compound, source, volume of the unit cell [Å³]
"Al13Si5H18ClO38 (F-43m, Z = 4, diffraction)", measured, 2670
"SrGe2 (P-3m1, Z = 1, diffraction)", measured, 75
"CaIrO3 (Cmcm, 20 atoms per cell, 295 K, synchrotron powder X-ray diffraction)", measured, 226
"MoBr3 (Pmmn, Z = 4, X-ray diffraction)", measured, 459
"LaPdIn (Fe2P type, P-62m, Z = 3)", measured, 214
"Ba2ZnS3 (Pnma, 24 atoms per cell, diffraction)", measured, 642
"SrMoO3 (cubic perovskite, Pm-3m, Z = 1, ceramic, 300 K, powder X-ray diffraction)", measured, 63
"DyRh4B4 (P42/nmc, 18 atoms per cell, common stable polymorph, not superconducting)", measured, 208
"CaSe (Fm-3m, 8 atoms per cell)", measured, 207
"PtB (hexagonal, P63/mmc, Z = 2)", measured, 40
"C6H4Br5Mo2S4 (R-3, hexagonal axes, 189 atoms per cell, 100 K, diffraction)", measured, 3610
"Hg3Te2Br2 (cubic, I213, Z = 4)", measured, 890
"P2Pt (Pa-3, Z = 4, diffraction)", measured, 185
"MgZn2 (C14, P63/mmc, 12 atoms per cell)", measured, 197
"KZn4Sb3O12 (R3, hexagonal axes, Z = 3, 293 K, diffraction)", measured, 747
"Li2MoF6 (P42/mnm, Z = 2, diffraction)", measured, 202